- Ag4 Br5 Cl2 (P1̄): r2SCAN+rVV10 calculated band gap 0.0 eV
- K2CeTa5O15 (P4/mbm): hybrid DFT (HSE06) calculated band gap 2.7 eV [measured: K2CeTa5O15 (phase not stated): optical gap = 2.3 eV]
- YbPd2As2 (I4/mmm): DFT (r2SCAN) calculated band gap 0.0 eV
- Ge1 S4 Si1 (I4̄), 1 + 1 superlattice: optB88-vdW (remark: doubtful: it relaxed to a cell whose proportions differ from the given one's by over 8%) calculated band gap 1.7 eV
- As1 Ir4 Sb3 Se4 (R3): WC calculated band gap 0.9 eV
- sillenite Bi₁₂TiO₂₀, on the r2SCAN structure: hybrid DFT (HSE06) calculated band gap 3.5 eV [measured: band gap = 3.1 eV (optical absorption edge)]
- CrRuIrGa (F-43m): hybrid DFT (HSE06) calculated band gap 0.4 eV
- Cl4 Li1 Tl1 (C2/m), sheet, 1 layer: rVV10 calculated band gap 2.1 eV
- F8 Ge2 Hf1 (C2/m): hybrid DFT (HSE06) calculated band gap 6.1 eV
- Be1 Cd2 Te4 Zn1 (R3m), +3% biaxial strain in the (0001) plane: DFT (r2SCAN) calculated band gap 1.5 eV
- Ag1 Zn17 Zr1 (R3m): DFT (r2SCAN) calculated band gap 0.0 eV
- Cu1 Pt2 Y1 (I4/mmm): DFT (LDA) calculated band gap 0.0 eV
- Ga1 Ge1 Pt2 (P2₁/m): DFT (r2SCAN) calculated band gap 0.0 eV
- Rb3Y3HfSe8 (R-3m): hybrid DFT (HSE06) calculated band gap 2.4 eV
- Ba3 O12 Sc2 Sr1 Ta2 (P2₁/m): DFT (r2SCAN) calculated band gap 3.6 eV
- Ca2 Mg1 P2 (Cmc2₁): DFT (r2SCAN) calculated band gap 1.8 eV
- MgSn3 (P4/mmm): DFT (PBEsol) calculated band gap 0.0 eV
- Ag2 Se1 Te2 (C2/m), -1.5% biaxial strain in the (001) plane: hybrid DFT (HSE06) calculated band gap 0.0 eV
- Ga2 In1 P2 Sb1 (Imm2): TPSS (remark: doubtful: the gap is so narrow that the bands may be crossed or inverted) calculated band gap 0.1 eV
- B1 Cu1 Hg2 S4 (I4̄): DFT (PBEsol) calculated band gap 0.3 eV
- Al2TeSe4 (I4/m): DFT (LDA) calculated band gap 1.4 eV
- C₅H₅N₉ (P1̄): r2SCAN+rVV10 calculated band gap 3.0 eV
- Au1 Ce1 K1 Te3 (P2₁/m): hybrid DFT (HSE06) calculated band gap 0.0 eV
- Cd1 Co1 F5 (Immm), no spin: DFT (PBEsol) calculated band gap 0.0 eV